Task: give the experimental result for BaRuO3 (R-3m, hexagonal axes, 45 atoms per cell, synchrotron X-ray powder diffraction).
Answer: volume of the conventional unit cell 617.5 Å³

Q: What volume of the conventional unit cell has been measured for BiI3 (BiI3 type, R-3, hexagonal axes, Z = 6)?
A: 1007 Å³.

Q: What volume of the conventional unit cell has been measured for CaSiO3 (P21/c, 60 atoms per cell, diffraction)?
A: 793.5 Å³.

Task: give the experimental result for NaB3H8 (Pmn21, Z = 2, 173 K, diffraction).
Answer: volume of the conventional unit cell 208.7 Å³

Q: What volume of the conventional unit cell has been measured for Ni5Se4Br2O12 (P-1, 23 atoms per cell, 293 K, diffraction)?
A: 334.8 Å³.

Task: give the experimental result for C7H5LaO7S (P-1, 42 atoms per cell, 293 K, diffraction).
Answer: volume of the conventional unit cell 469.5 Å³

Q: What volume of the conventional unit cell has been measured for CO2 (cubic, Pa-3, Z = 4)?
A: 179.4 Å³.

Q: What volume of the conventional unit cell has been measured for La2InCu2 (P4/mbm, Z = 2, diffraction)?
A: 243.9 Å³.

Q: What volume of the conventional unit cell has been measured for C11H6Cl2FN (P-1, 42 atoms per cell, 296 K, diffraction)?
A: 507.2 Å³.

Q: What volume of the conventional unit cell has been measured for CePtMg (P-62m, 9 atoms per cell)?
A: 204.3 Å³.

Q: What volume of the conventional unit cell has been measured for KAl3(SO4)2(OH)6 (alunite, R-3m, hexagonal axes, Z = 3)?
A: 731.2 Å³.

Task: give the experimental result for C16H14N4NiO6S4 (P-1, 45 atoms per cell, 100 K, diffraction).
Answer: volume of the conventional unit cell 494.3 Å³

Task: give the experimental result for Ag3Sb (Pmm2, Z = 1).
Answer: volume of the conventional unit cell 75.72 Å³

Q: What volume of the conventional unit cell has been measured for Al2CuO4 (Fd-3m, Z = 8, diffraction)?
A: 522.6 Å³.

Task: give the experimental result for GdB6 (CaB6 type, Pm-3m, Z = 1).
Answer: volume of the conventional unit cell 69.25 Å³

Q: What volume of the conventional unit cell has been measured for CsCu5Se3 (Pmma, 18 atoms per cell, 300 K, diffraction)?
A: 368.8 Å³.